Calculated properties

We ran r2SCAN meta-GGA on Hf$_{4}$Mn$_{3}$Rh in P2/m and found that its calculated band gap in the presence of spin-orbit coupling is 0.00 eV. When HgIn$_{4}$Te$_{3}$ in P2/c is calculated with r2SCAN+rVV10, the calculated band gap in the presence of spin-orbit coupling is 0.00 eV. We ran r2SCAN meta-GGA on VWSn in I4/mmm and found that its calculated band gap in the presence of spin-orbit coupling is 0.00 eV. When Ca$_{2}$Pt$_{4}$GaSi$_{3}$ in P-4m2 is calculated with r2SCAN meta-GGA, the calculated band gap in the presence of spin-orbit coupling is 0.00 eV. We ran r2SCAN meta-GGA on Sc$_{4}$Ir$_{5}$Ga in P4/mmm and found that its calculated band gap in the presence of spin-orbit coupling is 0.00 eV. When Li$_{3}$InSb$_{2}$ in Ibam is calculated with HSE06 hybrid DFT, the calculated band gap in the presence of spin-orbit coupling is 0.00 eV. We ran HSE06 hybrid DFT on NaAcCu2Sb2 in P-3m1 and found that its calculated band gap in the presence of spin-orbit coupling is 0.00 eV. When InSn$_{2}$Bi in R3m is calculated with HSE06 hybrid DFT, the calculated band gap in the presence of spin-orbit coupling is 0.00 eV. When TaNi2TeSe2 in P21/m is calculated with r2SCAN+rVV10, the calculated band gap in the presence of spin-orbit coupling is 0.00 eV. When TaNi6Zn in P4/mmm is calculated with r2SCAN meta-GGA, the calculated band gap in the presence of spin-orbit coupling is 0.00 eV. When AsTe$_{2}$ in C2/m is calculated with HSE06 hybrid DFT, the calculated band gap in the presence of spin-orbit coupling is 0.00 eV. When Ti$_{2}$Mn$_{2}$Ir$_{2}$GaSi in P-4m2 is calculated with r2SCAN meta-GGA, the calculated band gap in the presence of spin-orbit coupling is 0.00 eV. We ran r2SCAN meta-GGA on Y2WCrC3 in Cm and found that its calculated band gap in the presence of spin-orbit coupling is 0.00 eV. We ran r2SCAN meta-GGA on Pd$_{7}$Te$_{4}$ in P2$_{1}$2$_{1}$2 and found that its calculated band gap in the presence of spin-orbit coupling is 0.00 eV. When PdAu$_{3}$In in Cmcm is calculated with r2SCAN meta-GGA, the calculated band gap in the presence of spin-orbit coupling is 0.00 eV. When a random alloy of Cd0.375Zn0.625GeP2 in I-42d is calculated with HSE06 hybrid DFT, the calculated band gap in the presence of spin-orbit coupling is 1.92 eV, the calculated smallest direct gap is 2.01 eV and the calculated bowing parameter b of the energy gap is 0.14 eV. When Pd$_{5}$Au$_{2}$Al in I4/mmm is calculated with r2SCAN meta-GGA, the calculated band gap in the presence of spin-orbit coupling is 0.00 eV. We ran r2SCAN+rVV10 on Ba2TaS4 in I4/mmm and found that its calculated band gap in the presence of spin-orbit coupling is 0.00 eV. When CuInS2 (chalcopyrite, I-42d) is measured, the band gap is 1.5 eV (298 K). We ran HSE06 hybrid DFT on copper indium disulfide in P3m1 and found that its calculated band gap in the presence of spin-orbit coupling is 0.00 eV. When Al0.25Ga0.75N (alloy, P63mc) is measured, the band gap is 3.95 eV (film, 106 nm, 300 K, spectroscopic ellipsometry). We ran HSE06 hybrid DFT on a randomly mixed alloy of Al$_{0.25}$Ga$_{0.75}$N in P6$_{3}$mc and found that its calculated band gap in the presence of spin-orbit coupling is 3.74 eV and its calculated bowing parameter b of the energy gap is 0.29 eV. We ran r2SCAN meta-GGA on Tl$_{3}$AuO$_{6}$ in P-1 and found that its calculated band gap in the presence of spin-orbit coupling is 0.00 eV. When SrIrGaAl3 in Pmma is calculated with r2SCAN meta-GGA, the calculated band gap in the presence of spin-orbit coupling is 0.00 eV. When a randomly mixed alloy of Ga$_{0.889}$Al$_{0.111}$Sb in F-43m is calculated with HSE06 hybrid DFT, the calculated band gap in the presence of spin-orbit coupling is 0.80 eV and the calculated bowing parameter b of the energy gap is 0.27 eV. We ran r2SCAN meta-GGA on Y$_{6}$CTe$_{3}$S$_{2}$ in C2/m and found that its calculated band gap in the presence of spin-orbit coupling is 0.00 eV.